We ran r²SCAN on Ca5Pt2 [C2/c] and found that its enthalpy of formation is -0.74 eV per atom.

When Bi$_3$ILa$_5$ [P6$_3$/mcm] is calculated with GGA-PBE, the enthalpy of formation is -0.99 eV per atom.

When C$_5$NbTa$_4$ [R$\bar{3}$m] is calculated with LDA, the enthalpy of formation is -0.72 eV per atom.

When hafnium titanate (HfTiO$_4$) [Cmm2] is calculated with r²SCAN, the enthalpy of formation is -3.51 eV per atom. In the lab, HfTiO4 (orthorhombic alpha-PbO2 type, disordered, Pbcn) shows a formation enthalpy of -2034 kJ/mol (powder, 298 K, oxide-melt solution calorimetry with tabulated oxide enthalpies).

We ran r²SCAN on Pt$_3$Y$_4$Zn [Imm2] and found that its enthalpy of formation is -1.09 eV per atom.

We ran r²SCAN on FeHO$_4$Si [Pm] and found that its enthalpy of formation is -1.94 eV per atom.

When Mg5Al4Pb3C4 [R-3m] (no spin) is calculated with r²SCAN+rVV10, the enthalpy of formation is -0.13 eV per atom.

When Ta2PtAl5 [P4/mmm] is calculated with PW91 (remark: doubtful: it includes the strain energy of another functional's geometry), the enthalpy of formation is -0.28 eV per atom.